DFT results

GaIr in P6_3/mmc | HSE | volume: 15.6 Å³/atom; vs experimental value: GaIr (Pm-3m): volume = 13.55 Å³/atom (diffraction)
manganese selenide in P6_3mc | r²SCAN | net moment: 0.00 μB/atom
TeSe5 in C2, Se-site vacancy (V_Se), Wyckoff position 4c at (0.11, 0.61, 0.34) | HSE | transition level above valence band (+2/+1): 0.28 eV | transition level below conduction band (+2/+1): 1.10 eV | transition level above valence band (-1/-2): 0.83 eV | transition level below conduction band (-1/-2): 0.55 eV
Be(0001) on TiSi2(111) (C54 structure) | r2SCAN+rVV10 | spacing: 1.53 Å
BaB2GeO6 in R-3, +0.75% uniaxial deformation along [0001] | r²SCAN | lowest optical phonon at the zone centre (negative if imaginary): 103.7 cm⁻¹ | mean electronic relative permittivity: 3.092 | long-wavelength refractive index (mean over directions): 1.758 | birefringence (extraordinary less ordinary index): -0.088
TiHf3O8 in I-42m, O-site Cl (Cl_O), 8i site at (0.22, 0.22, 0.41) | r2SCAN with HSE06 band edges (remark: further charges may be stable) | zero phonon line (hole capture at charge 0): 4.29 eV | relaxation energy (hole capture at charge 0): 0.53 eV | mean phonon energy (hole capture at charge 0): 77 meV | lower bound on the Huang Rhys factor (hole capture at charge 0): 6.8 | emission peak if radiative (hole capture at charge 0): 3.76 eV
AuBiRbCl6 in C2 | r2SCAN+rVV10 shifted to the HSE06 gap | computed onset above band gap: 0.09 eV | onset of direct absorption at 10 per μm: 4.38 eV | direct absorption at 589 nm: 0.00 per μm | efficiency of an ideal solar cell 0.5 μm thick by direct absorption: 6.0 %
C6H5O2N in P-1 | r2SCAN+rVV10 | energy above hull: 211 meV/atom | cohesive energy: 5.20 eV/atom | density: 1.61 g/cm³
PdTe2 in P-3m1 | r2SCAN+rVV10 | mean linear thermal expansion at 300 K: 12.8 ppm/K | fully quasi harmonic thermal expansion at 300 K: 14.5 ppm/K | electrons part of thermal expansion: 0.1 ppm/K | mean Gruneisen parameter at 300 K: 1.38 | thermal pressure at 300 K: 2.3 MPa/K | zero point swelling: 0.28 % of volume; vs experimental value: linear thermal expansion coefficient = 12 10⁻⁶/K (Cd(OH)2 (C6) type, along a, 293 to 847 K, high-temperature X-ray diffraction)
Zn4Pd2La3 in C2/m | r²SCAN | interband ε2 (3 eV): 7.9 | interband ε2 (5 eV): 5.4
InTl2Sc3Se6 in C2/m | GGA-PBEsol (remark: doubtful: the gap is so narrow that the bands may be inverted) | hole mass (harmonic mean over directions): 0.208 m_e
TaNbGe in Pnma | r²SCAN | permittivity at 633 nm (ε1): 3.2 | permittivity at 633 nm (ε2): 24